First-principles data

1. BiNiP (Pca2_1, orthorhombic), (100) surface plane, 9.0 Å thick layer: r2SCAN calculated band gap 0.0 eV
2. LaRh (P213): r²SCAN+rVV10 calculated band gap 0.0 eV
3. alpha-Sn: LDA calculated band gap 0.0 eV [measured: band gap = 0.0 eV (α (gray tin), zero-gap)]
4. C2CaHfNi2 (P-4m2, tetragonal), (001)-plane biaxial strain: -1%: LDA calculated band gap 0.0 eV
5. cubic BaF2 (Fm-3m, cubic), uniaxial strain ∥ [110]: +3%, transverse dimensions constant: HSE06@PBE calculated band gap 8.7 eV [measured: unstrained BaF2 (Fm-3m): band gap = 10.6 eV]
6. DyO6Pb2Ta (Imm2, orthorhombic): HSE06 (remark: 4f levels left out) calculated band gap 1.3 eV
7. B4 OZn, at 12 gigapascals: PBE calculated band gap 0.8 eV [measured: OZn (P63mc) at ambient pressure: band gap = 3.3 eV (298 K)]
8. GeSi2 (Cm, monoclinic), uniaxial strain ε = -1% along [100]: HSE06@PBE calculated band gap 0.8 eV
9. C2HN3 (Cc, monoclinic): HSE06 calculated band gap 5.4 eV
10. BBe2CuTe4 (I-4, tetragonal): r2SCAN calculated band gap 1.2 eV
11. half-Heusler HfNiSn, (001)-plane biaxial strain: +1.2%: HSE06 calculated band gap 0.4 eV [measured: HfNiSn (half-Heusler, F-43m): band gap = 0.22 eV (approximate, undoped)]
12. Zn16S15Cl (I-43m): r2SCAN calculated band gap 0.0 eV
13. C8O8P2Si2 (P3, trigonal): r²SCAN+rVV10 calculated band gap 0.0 eV
14. FeGaK2Te4 (I-42m, tetragonal): HSE06 calculated band gap 1.7 eV
15. Ba3Hf2O9Pb (P-3c1, trigonal), treated as non-magnetic: r²SCANh calculated band gap 4.5 eV
16. K4Si5 (I4, tetragonal): HSE06 calculated band gap 1.6 eV
17. Br2C2Nb4P (R3m, rhombohedral): r²SCAN+rVV10 calculated band gap 0.0 eV
18. SrCaPd4P4 (Cmmm): LAK calculated band gap 0.0 eV
19. O4Pb2Si (C2, monoclinic): DD-r²SCANH with spin-orbit coupling calculated band gap 5.2 eV
20. 3C-CSi (F-43m, cubic): GW (G0W0@PBE) calculated band gap 2.2 eV [measured: band gap = 2.2 eV (3C, 298 K)]
21. layered CoLiO2 (R-3m, rhombohedral), at 6 gigapascals: revTPSS calculated band gap 1.4 eV
22. Lu2PbSe4 (C2/m, monoclinic): HSE06 calculated band gap 2.6 eV
23. zinc-blende AlAs (F-43m, cubic), uniaxial strain ε = +1.5% along [110]: GW (G0W0@PBE) calculated band gap 2.0 eV [measured: unstrained AlAs (F-43m): band gap = 2.17 eV (300 K, indirect)]
24. Ba2O6TeZn (R-3m, rhombohedral): HSE06 calculated band gap 4.0 eV [measured: band gap = 3.52 eV (12-layer polytype, powder, UV-visible absorption)]